| Formula | Space group | experiment | Functional | μ$_{spin}$(Ni) [Bohr magnetons] |
|---|---|---|---|---|
| NiPS3 | C2/m | ordered moment 1.05 μB (for Ni, by neutron diffraction) | LDA | 0.78 |